| Compound | Space group | Case | Method | Remark | Result | experimental value |
|---|---|---|---|---|---|---|
| zircon-type YAsO$_4$ | - | Cl$_{O}$ defect, in the growth limit that most favours this defect | r2SCAN with HSE06 band edges | further charges may be stable | defect formation energy at the valence band maximum (q = +1) -0.57 eV; defect formation energy at the valence band maximum (q = 0) 3.10 eV; defect formation energy at the valence band maximum (q = -1) 6.60 eV | - |
| Sr2Ru7B8 | P42/m | - | r2SCAN meta-GGA | - | absorption cross section per unit volume of a small sphere in water from 400 to 700 nm 11 μm²/μm³; absorption cross section per unit volume of a small sphere in water from 700 to 1350 nm 4.9 μm²/μm³ | - |
| lithium scandium niobium nitride (LiSc$_2$NbN$_4$) | Fmm2, #42 | - | r2SCAN meta-GGA | - | enthalpy of formation -1.7 eV atom⁻¹ | - |
| ilmenite-type ZnTiO3 | R-3 | (10-11) surface, 12.5 Å film | DFT (PBEsol) | - | surface energy γ 1.1 J m-2 | - |
| barium copper cadmium sulfide (Ba$_2$Cu$_2$Cd$_2$S$_5$) | C2/m, #12 | N$_{S}$ defect, atomic position 4i: 0.13, 0, 0.44 | HSE06 hybrid DFT | - | (0/1-) level relative to the valence band maximum 0.64 eV; (0/1-) level's depth below the conduction band minimum 1.55 eV | - |
| Ge3Se4 | C2/m | (110) surface, 10.7 Å film | DFT (PBEsol) | - | workfunction 4.9 eV | - |
| Ba2Mg6AgAl | R-3m | - | r2SCAN meta-GGA | - | reflection dip wavelength λ$_{dip}$ 720 nm; reflectivity at the bottom of the spectral dip 61 % | - |
| barium cobalt germanide (BaCo$_2$Ge$_2$) | Fddd, #70 | - | r2SCAN meta-GGA | - | enthalpy of formation -0.3 eV atom⁻¹ | - |
| Co9FeO20 | P-1 | - | r2SCAN+U+rVV10 | - | first-neighbor distance r(Co–O) 1.84 Å; first-neighbor distance r(Fe–O) 1.86 Å | - |
| Ir-Pb compound Ir$_2$Pb$_5$ | C2/c, #15 | - | HSE12s | - | calculated E$_{gap}$ 0.0 eV | - |
| cobalt manganese oxide (CoMn$_3$O$_8$) | P6$_3$mc, #186 | evaluated at temperature T = 600 K | r2SCAN+U | - | intragrain lattice thermal conductivity along a for a grain size of 100 nm 8.8 W/(m K); intragrain lattice thermal conductivity along b for a grain size of 100 nm 8.8 W/(m K); phonon thermal conductivity in the c direction inside one 100 nm grain 7.8 W/(m K) | - |
| C$_7$H$_8$O$_2$S | P$\bar{1}$, #2 | - | r2SCAN+rVV10 | - | mean atomic volume 9 Å3/atom | volume 10.32 Å³/atom (293 K, diffraction) |
| calcium magnesium sulfide (Ca$_2$MgS$_3$) | Immm, #71 | - | r2SCAN meta-GGA | - | splitting of the top two valence bands 0.00 eV | - |
| BaPtAuBiSb | P2$_1$/m, #11 | - | r2SCAN+rVV10 | - | number of 6s electrons per bismuth atom in filled states 1.8; mean energy of the filled bismuth 6s states measured from the Fermi level -11.13 eV; number of 6p electrons per bismuth atom in filled states 3.4; mean energy of the filled bismuth 6p states measured from the Fermi level -3.38 eV; number of 5s electrons per antimony atom in filled states 1.8; mean energy of the filled antimony 5s states measured from the Fermi level -9.65 eV | - |
| La$_4$O$_4$S$_3$ | Amm2, #38 | evaluated at temperature T = 600 K | r2SCAN meta-GGA | - | median v$_g$ of heat-carrying phonons along the direction of lowest κ 1.9 km s⁻¹; median relaxation time of heat-carrying phonons along the lowest-κ direction 17 ps | - |
| Ti-V-W compound TiVW$_6$ | P4/mmm, #123 | - | r2SCAN meta-GGA | - | electron-phonon resistivity at 300 K 5 μΩ-cm | - |
| Ba-Mg-Al-Sn compound BaMgAlSn$_2$ | I$\bar{4}$m2, #119 | - | r2SCAN meta-GGA | - | lattice constant a 4.686 Å; lattice constant c 12.97 Å; calculated density 4.968 g/cm³; mean distance to the closest neighbouring atom 3.033 Å; min. Mg–1NN distance 2.874 Å; d$_{max}$ from Mg to its first coordination shell 2.874 Å | - |
| magnesium bismuth nitride (Mg$_4$Bi$_2$N) | I4/mmm, #139 | - | HSE06 hybrid DFT | - | calculated E$_{gap}$ 0.0 eV | - |
| Co3In2P4 | Pm | - | r2SCAN+rVV10 | - | calculated density 6.45 g/cm³; energy above the lowest-energy combination of other phases 63 meV per atom; crystal binding energy relative to isolated atoms 4.20 eV atom⁻¹; DOS(E$_F$) 0.34 per eV per atom | - |
| CsGaSe2 | C2/c | at 0.5 GPa | r2SCAN meta-GGA | - | lattice constant a 7.632 Å; unit-cell parameter b 12.54 Å; lattice constant c 6.172 Å; calculated density 4.434 g/cm³; mean distance to the closest neighbouring atom 2.750 Å; min. Ga–1NN distance 2.415 Å | CsGaSe2 (C2/c): a = 11.048 Å (293 K, powder X-ray diffraction, on the paper's own axes) |
| molybdenum vanadium tungsten selenide (MoVW$_2$Se$_8$) | P2, #3 | - | MS2 | doubtful: it includes the strain energy of another functional's geometry | enthalpy of formation -0.5 eV atom⁻¹ | - |
| lanthanum iridium tin antimonide (LaIr$_2$SnSb) | P4/nmm, #129 | (100) face, slab thickness = 8.8 Å | r2SCAN+SOC | - | electronic density of states near the Fermi level (within about 0.2 eV) 0.598 states/eV per atom | - |
| amorphous tantalum hafnium germanium oxide (Hf/(Ta+Hf+Ge) = 0.33, Ge/(Ta+Hf+Ge) = 0.26) | - | - | r2SCAN+rVV10 | a learned potential made the glass | harmonic phonon specific heat at 100 K 0.135 J/g·K; harmonic phonon specific heat at 150 K 0.198 J/g·K; harmonic phonon specific heat at 200 K 0.247 J/g·K; harmonic phonon specific heat at 250 K 0.284 J/g·K; harmonic phonon specific heat at 300 K 0.313 J/g·K; harmonic phonon specific heat at 400 K 0.351 J/g·K | - |
| manganese rhodium nitride (Mn$_{12}$Rh$_4$N) | P2/m, #10 | - | r2SCAN meta-GGA | - | density of states at the Fermi energy 0.44 per eV per atom | - |
| magnesium zinc oxide (Mg$_2$ZnO$_3$) | Cmc2$_1$, #36 | Li$_{Mg}$ defect | r2SCAN with HSE06 band edges | further charges may be stable | spectral width of the emission at T = 300 K (e⁻ capture, initial q = 0) 0.59 eV | - |
| FeCo2Pd | P4/mmm | on the lattice of FeCo2Ni | r2SCAN meta-GGA | - | total magnetic moment per atom 1.6 μ_B/atom | - |
| Ba5CuC2O2 | Cm | - | r2SCAN meta-GGA | the magnetic order is undecided | maximum local magnetic moment 0.08 Bohr magnetons; saturation magnetisation μ_0M_s 0.01 T; absolute value of the spin polarization at E$_F$ 14 % | - |
| sodium cobalt sulfide (Na$_6$CoS$_4$) | P6$_3$mc, #186 | - | r2SCAN meta-GGA | - | molecular-field ordering temperature 12 K; Weiss constant θ -18 K | - |
| CsSbH2Cl8 | P-1 | Ba on Cs's site | r2SCAN+rVV10 with HSE06 band edges | further charges may be stable | number of unpaired electrons per defect of charge +1 0.00; number of unpaired electrons per defect of charge 0 1 | - |
| amorphous TeO (atomic ratio Te:O = 33.3:66.7) | - | W$_{Te}$ defect, site-to-site average | HSE06 hybrid DFT | this method failed its lab check; a learned potential made the glass; the carrier often lies away from the defect | (1+/0) level relative to the valence band maximum 2.08 eV; (1+/0) level's depth below the conduction band minimum 1.84 eV; (0/1-) level relative to the valence band maximum 2.69 eV; (0/1-) level's depth below the conduction band minimum 1.23 eV; (2+/0) level relative to the valence band maximum 2.43 eV; (2+/0) level's depth below the conduction band minimum 1.49 eV | - |
| sodium cadmium indium fluoride (NaCdInF$_6$) | P4$_2$nm, #102 | - | r2SCAN meta-GGA | - | conduction-band effective mass 0.53 m_e | - |
| high-pressure clinoenstatite (MgSiO$_3$) | - | (100) in-plane biaxial strain of +1% | r2SCAN meta-GGA | - | conduction-band effective mass 0.42 m_e | - |